PbTeI6 (space group R3)
functional: rev-vdW-DF2
volume: 42.1 Å³ per atom

calcium carbodiimide (space group R-3m), at 6 GPa
functional: PET-OMat-S (machine-learned potential)
volume: 13.8 Å³ per atom
experiment: CaCN2 (R-3m) at ambient pressure: volume = 14.54 Å³/atom (diffraction)

PrB2C2 (space group P4/mbm)
functional: DFT (r2SCAN)
volume: 11.3 Å³ per atom
experiment: volume = 11.07 Å³/atom (diffraction)

B2 CaTl
functional: optB88-vdW
volume: 28.8 Å³ per atom
experiment: volume = 28.47 Å³/atom (diffraction)

LiAlS2 (space group I41/amd)
functional: DFT (r2SCAN)
volume: 15.9 Å³ per atom

Ag3VO4 (space group C2/c)
functional: DFT (r2SCAN)
volume: 14.7 Å³ per atom
experiment: volume = 14.58 Å³/atom (100 K, diffraction)

cobalt nickel boride (CoNi2B3) (space group Cmcm)
functional: DFT (r2SCAN)
volume: 7.8 Å³ per atom

Zr2Ni3Be14 intermetallic (space group R-3m)
functional: DFT (r2SCAN)
volume: 9.9 Å³ per atom

AlWCAs (space group P3m1)
functional: PET-OMAD-S (machine-learned potential)
volume: 16.1 Å³ per atom

cesium copper scandium chloride (Cs2CuScCl6) (space group Fm-3m)
functional: hybrid DFT (HSE06)
volume: 27.1 Å³ per atom

Ac3SbSe3 (space group Pnma)
functional: r2SCAN+rVV10
volume: 34.6 Å³ per atom

alpha-palladous chloride (space group Pnnm)
functional: r2SCAN+rVV10
volume: 22.4 Å³ per atom
experiment: volume = 23.33 Å³/atom (diffraction)

hafnium zirconium carbide (HfZr2C3) (space group I4/mmm)
functional: DFT (r2SCAN)
volume: 12.9 Å³ per atom

strontium calcium scandium oxide (SrCaSc2O5) (space group Cmcm)
functional: DFT (PBE)
volume: 13.2 Å³ per atom

TaRu2Al (space group P4/mmm)
functional: SevenNet-0 (machine-learned potential)
volume: 14.7 Å³ per atom

Sn4Se3Cl2 (space group P-3m1)
functional: r2SCAN+rVV10
volume: 27.8 Å³ per atom

cesium lutetium sulfide (CsLuS2) (space group R-3m)
functional: r2SCAN+rVV10
volume: 27.3 Å³ per atom

cesium gold nitride (Cs3Au2N3) (space group P-3m1)
functional: r2SCAN+rVV10
volume: 30.3 Å³ per atom

palladium silver antimonide (PdAg10Sb) (space group C2/m)
functional: DFT (PBEsol)
volume: 17.1 Å³ per atom

Rb4I3F (space group Pm-3m)
functional: DFT (PBEsol)
volume: 44.5 Å³ per atom

antifluorite dilithium sulfide (space group Fm-3m), at 1.5 GPa
functional: PET-OMAD-S (machine-learned potential)
volume: 14.5 Å³ per atom
experiment: Li2S (Fm-3m) at ambient pressure: volume = 15.62 Å³/atom (diffraction)

Cs2NaSbCl6 double perovskite (space group Fm-3m)
functional: r2SCAN+rVV10
volume: 30.4 Å³ per atom

Au3In intermetallic (space group Pmmn)
functional: DFT (r2SCAN)
volume: 18.4 Å³ per atom
experiment: volume = 17.98 Å³/atom (diffraction)

antiperovskite Sc3InB (space group Pm-3m)
functional: DFT (r2SCAN)
volume: 20.5 Å³ per atom
experiment: volume = 18.96 Å³/atom (diffraction)